Simulation summary

Formula & Symmetry & Case & Method & Result & experiment \\
\hline
LaAl2Ge2 & P-3m1 & - & DFT (r2SCAN) & formation energy per atom -0.55 eV per atom & - \\
γ′-CFe4 & - & - & DFT (r2SCAN) & largest local moment 3.20 μB; saturation magnetization 2.25 T; magnitude of the spin polarization at the Fermi level 66 %; E(lowest non-FM order) − E(FM) 64 meV per magnetic atom & - \\
Mg(ClO4)2·4H2O & C2/m & - & r2SCAN+U, scaled to measurement & Mn²⁺ luminescence energy from r2SCAN+U 1.55 eV & - \\
Li7CuF9 & P1 & - & DFT (r2SCAN) & decomposition energy (negative if stable) 39 meV per atom & - \\
CdCl2O2Pb2 & C2/m & - & r2SCAN+rVV10 & largest principal effective mass of holes 2.27 m_e; energy separation between the highest and second-highest valence bands at the VBM k-point 0.97 eV; minimum energy separation to the next conduction band for states near the CBM 0.52 eV; minimum splitting between the top two valence bands near the VBM 0.68 eV; electron effective mass averaged in the layer plane 0.41 m_e & - \\
ReB2-type osmium diboride & - & - & PET-OMAD-S (machine-learned potential) & incompressibility 304 GPa & OsB2 (Pmmn): bulk modulus 343 GPa (equation of state) \\
anti-CdI2-type tantalum hemicarbide & - & under an applied pressure of 6 GPa & DFT (r2SCAN) & atomic volume 13.5 Å³ per atom & Ta2C (P-3m1) at ambient pressure: volume 13.77 Å³/atom (293 K, diffraction) \\
magnesium dichromate & C2 & - & DFT (PBE) & crystallographic density Dx 1.20 g/cm³; decomposition energy (negative if stable) 38 meV per atom; crystal binding energy relative to isolated atoms 5.08 eV per atom & - \\